DFT results

At the r2SCAN+rVV10, harmonic level, cubic Rb$_2$PbAc$_6$SnTe$_6$ in Fm-3m, cubic shows a r2SCAN first phonon gap ω$_{top}$/ω$_{bottom}$ (no gap = 1) of 1, a vibrational zero-point energy at the r²SCAN level of 15.8 meV/atom and a r2SCAN phonon entropy S$_{ph}$(298 K) of 784 J/(mol K). At the r2SCAN level, tetragonal MgPd$_9$Te$_2$ in P4/mmm, tetragonal shows an energy above the convex hull of 88 meV/atom, a cohesion energy of 3.88 eV/atom, a DOS at E$_F$ of 0.68 per eV per atom, a bare electronic specific heat coefficient γ of 19.3 mJ/(mol K²), a mass per unit volume of 10.57 g/cm³ and a formation energy E$_f$ calculated with spin–orbit coupling (SOC) of -0.274 eV/atom. At the r2SCAN, quasi-harmonic to first order, at constant pressure, with the electrons' part, if any level, orthorhombic Ti$_5$Cu$_4$B$_8$ in Immm, orthorhombic shows a r2SCAN isobaric heat capacity at 300 K of 301 J/(mol K). At the r2SCAN+rVV10 level, non-crystalline Al$_2$O$_3$-MgO-SiO$_2$ (molar ratio 42.9:47.1:10) (remark: a learned potential made the glass) shows a phonon entropy at 300 K of 1.70 k_B per atom and a zero-point energy of 87.4 meV/atom. Experimentally, RuB2 (Pmmn) has a Sommerfeld coefficient of 1.65 mJ/(mol K²) (from 0.085 to 3 K, from the heat capacity, on a polycrystal). At the PBEsol+DMFT level, ReB2-type RuB2 in P63/mmc shows a γ of 3.018 mJ/(mol K²). According to r2SCAN, monoclinic LaNiPuS$_4$ in P2$_1$/m, monoclinic has an energy above the convex hull of 74 meV/atom, a cohesion energy of 5.12 eV/atom, a DOS at E$_F$ of 0.56 per eV per atom, a bare electronic specific heat coefficient γ of 9.24 mJ/(mol K²), a mass per unit volume of 6.48 g/cm³ and a formation energy E$_f$ calculated with spin–orbit coupling (SOC) of -1.735 eV/atom. According to r2SCAN, orthorhombic PdAgZn$_5$ in Imma, orthorhombic has an energy above the convex hull of 58 meV/atom, a cohesion energy of 2.23 eV/atom, a DOS at E$_F$ of 0.28 per eV per atom, a bare electronic specific heat coefficient γ of 4.62 mJ/(mol K²) and a mass per unit volume of 8.30 g/cm³. At the r2SCAN level, HfNi6Sn in P4/mmm shows an energy above the convex hull of 8 meV/atom, a cohesion energy of 5.00 eV/atom, a DOS at E$_F$ of 0.24 per eV per atom, a bare electronic specific heat coefficient γ of 4.48 mJ/(mol K²), a mass per unit volume of 10.73 g/cm³ and a formation energy E$_f$ calculated with spin–orbit coupling (SOC) of -0.312 eV/atom. According to r2SCAN, orthorhombic Mn$_2$NiSn$_3$ in Cmmm, orthorhombic has an energy above the convex hull of 50 meV/atom, a cohesion energy of 3.55 eV/atom, a DOS at E$_F$ of 0.55 per eV per atom, a bare electronic specific heat coefficient γ of 7.86 mJ/(mol K²), a mass per unit volume of 7.61 g/cm³ and a formation energy E$_f$ calculated with spin–orbit coupling (SOC) of -0.065 eV/atom. According to r2SCAN, La6In5Sn in Cmmm has an energy above the convex hull of 49 meV/atom, a cohesion energy of 3.90 eV/atom, a DOS at E$_F$ of 0.40 per eV per atom, a bare electronic specific heat coefficient γ of 11.4 mJ/(mol K²), a mass per unit volume of 6.83 g/cm³ and a formation energy E$_f$ calculated with spin–orbit coupling (SOC) of -0.671 eV/atom. According to r2SCAN, Sc3Zr2TaN6 in C2/m has an energy above the convex hull of 62 meV/atom, a cohesion energy of 6.98 eV/atom, a DOS at E$_F$ of 0.27 per eV per atom, a bare electronic specific heat coefficient γ of 7.7 mJ/(mol K²), a mass per unit volume of 7.07 g/cm³ and a formation energy E$_f$ calculated with spin–orbit coupling (SOC) of -1.963 eV/atom. At the r2SCAN level, orthorhombic Ca$_3$Pt$_2$Sn$_7$ in Cmmm, orthorhombic shows an energy above the convex hull of 76 meV/atom, a cohesion energy of 3.95 eV/atom, a DOS at E$_F$ of 0.43 per eV per atom, a bare electronic specific heat coefficient γ of 12.2 mJ/(mol K²), a mass per unit volume of 7.25 g/cm³ and a formation energy E$_f$ calculated with spin–orbit coupling (SOC) of -0.571 eV/atom. According to r2SCAN+rVV10, amorphous Hf90Ge5Te5 oxide (remark: a learned potential made the glass) has a phonon entropy at 300 K of 2.44 k_B per atom and a zero-point energy of 67.9 meV/atom. At the r2SCAN level, tetragonal TiPt$_9$Zn$_2$ in P4/mmm, tetragonal shows an energy above the convex hull of 3 meV/atom, a cohesion energy of 5.48 eV/atom, a DOS at E$_F$ of 0.77 per eV per atom, a bare electronic specific heat coefficient γ of 21.7 mJ/(mol K²), a mass per unit volume of 18.04 g/cm³ and a formation energy E$_f$ calculated with spin–orbit coupling (SOC) of -0.562 eV/atom. According to PBEsol, cubic Mg$_3$PCl$_3$ in Pm-3m, cubic has a softest optical mode frequency at q = 0 (negative if unstable) of 89.13 cm⁻¹, a mean clamped-ion dielectric constant of 4.573, a mean coefficient of linear thermal expansion at T = 300 K of 17.69 ×10⁻⁶ K⁻¹, a macroscopic Grüneisen parameter at 300 K of 1.569, a C$_p$ at 300 K of 165.76 J/(mol K) and a standard entropy at 298.15 K of 218.54 J/(mol K). At the r2SCAN level, tetragonal Ta$_2$VGa$_2$ in P4/mbm, tetragonal shows an energy above the convex hull of 70 meV/atom, a cohesion energy of 5.52 eV/atom, a DOS at E$_F$ of 0.38 per eV per atom, a bare electronic specific heat coefficient γ of 4.50 mJ/(mol K²), a mass per unit volume of 11.68 g/cm³ and a formation energy E$_f$ calculated with spin–orbit coupling (SOC) of -0.270 eV/atom. At the r2SCAN level, CaPt3As in I4mm shows an energy above the convex hull of 37 meV/atom, a cohesion energy of 5.18 eV/atom, a DOS at E$_F$ of 0.56 per eV per atom, a bare electronic specific heat coefficient γ of 6.55 mJ/(mol K²), a mass per unit volume of 12.64 g/cm³ and a formation energy E$_f$ calculated with spin–orbit coupling (SOC) of -0.748 eV/atom. According to r2SCAN, triclinic Ni$_8$PdP$_2$ in P-1, triclinic has an energy above the convex hull of 107 meV/atom, a cohesion energy of 4.60 eV/atom, a DOS at E$_F$ of 0.86 per eV per atom, a bare electronic specific heat coefficient γ of 22.2 mJ/(mol K²) and a mass per unit volume of 8.65 g/cm³. At the PET-OMAD-S (machine-learned potential) level, B19 MoRh shows a softest optical mode frequency at q = 0 (negative if unstable) of 87.00 cm⁻¹, a mean coefficient of linear thermal expansion at T = 300 K of 8.650 ×10⁻⁶ K⁻¹, a macroscopic Grüneisen parameter at 300 K of 2.346, a C$_p$ at 300 K of 47.88 J/(mol K) and a standard entropy at 298.15 K of 62.40 J/(mol K). According to r2SCAN, tetragonal Sr$_2$CaGe$_2$ in P4/mbm, tetragonal has an energy above the convex hull of 96 meV/atom, a cohesion energy of 3.32 eV/atom, a DOS at E$_F$ of 0.64 per eV per atom, a bare electronic specific heat coefficient γ of 7.55 mJ/(mol K²) and a mass per unit volume of 3.94 g/cm³. According to PBEsol+DMFT, lanthanum chromate(V) (LaCrO4) in I4<sub>1</sub>/a has a γ of 34.332 mJ/(mol K²). At the PBEsol+DMFT level, rhombohedral Ba$_4$TiRu$_3$O$_{12}$ in R-3m, rhombohedral (at 7.5 gigapascals) shows a γ of 139.98 mJ/(mol K²). At the r2SCAN level, monoclinic Y$_2$Cu$_2$Ga in C2/c, monoclinic shows an energy above the convex hull of 32 meV/atom, a cohesion energy of 4.19 eV/atom, a DOS at E$_F$ of 0.47 per eV per atom, a bare electronic specific heat coefficient γ of 5.50 mJ/(mol K²) and a mass per unit volume of 6.37 g/cm³. At the r2SCAN level, tetragonal Ca$_2$PtAuN in P4/mmm, tetragonal shows an energy above the convex hull of 56 meV/atom, a cohesion energy of 4.45 eV/atom, a DOS at E$_F$ of 0.40 per eV per atom, a bare electronic specific heat coefficient γ of 4.65 mJ/(mol K²), a mass per unit volume of 8.40 g/cm³ and a formation energy E$_f$ calculated with spin–orbit coupling (SOC) of -0.825 eV/atom. At the PBEsol+DMFT level, hexagonal TiTe in P-6m2, hexagonal shows a γ of 1.526 mJ/(mol K²). According to PBEsol+DMFT, orthorhombic Hf$_2$Ti$_2$CN in Cmmm, orthorhombic has a γ of 8.538 mJ/(mol K²). When ErMn2 (MgZn2 type, P63/mmc) is measured, the density is 8.83 g/cm³ (X-ray density, X-ray powder diffraction). At the r2SCAN level, orthorhombic ErMn$_2$ in Cmcm, orthorhombic shows an energy above the convex hull of 11 meV/atom, a DOS at E$_F$ of 0.75 per eV per atom, a bare electronic specific heat coefficient γ of 5.28 mJ/(mol K²), a mass per unit volume of 7.89 g/cm³ and a total magnetic moment μ$_{tot}$ excluding 4f electrons of 0.00 μB per formula unit. According to r2SCAN+rVV10, trigonal SrSn$_2$P$_2$ in P-3m1, trigonal has an energy above the convex hull of 38 meV/atom, a cohesion energy of 3.78 eV/atom, a DOS at E$_F$ of 0.016 per eV per atom, a bare electronic specific heat coefficient γ of 0.20 mJ/(mol K²), a mass per unit volume of 4.72 g/cm³ and a formation energy E$_f$ calculated with spin–orbit coupling (SOC) of -0.579 eV/atom. According to r2SCAN+rVV10, non-crystalline TiO$_2$-Nb$_2$O$_5$-Bi$_2$O$_3$-SiO$_2$ (molar ratio 71.2:14.1:8.6:6.1) (remark: a learned potential made the glass) has a phonon entropy at 300 K of 2.29 k_B per atom and a zero-point energy of 72.2 meV/atom. According to r2SCAN+rVV10, Ba2Sr3LaTe6 in C2/m has an energy above the convex hull of 34 meV/atom, a cohesion energy of 4.46 eV/atom, a DOS at E$_F$ of 0.26 per eV per atom, a bare electronic specific heat coefficient γ of 7.3 mJ/(mol K²), a mass per unit volume of 5.23 g/cm³ and a formation energy E$_f$ calculated with spin–orbit coupling (SOC) of -1.991 eV/atom. At the r2SCAN level, orthorhombic Y$_5$In$_6$ in Immm, orthorhombic shows an energy above the convex hull of 100 meV/atom, a cohesion energy of 3.70 eV/atom, a DOS at E$_F$ of 0.63 per eV per atom, a bare electronic specific heat coefficient γ of 16.4 mJ/(mol K²) and a mass per unit volume of 6.22 g/cm³. According to r2SCAN, paramelaconite (Cu$_4$O$_3$) has a heat capacity at constant volume (50 K) of 36.4 J/(mol K), a heat capacity at constant volume (100 K) of 72.8 J/(mol K), a heat capacity at constant volume (200 K) of 115.5 J/(mol K), a heat capacity at constant volume (298 K) of 139.3 J/(mol K), a heat capacity at constant volume (600 K) of 163.8 J/(mol K) and a heat capacity at constant volume (1000 K) of 170.8 J/(mol K).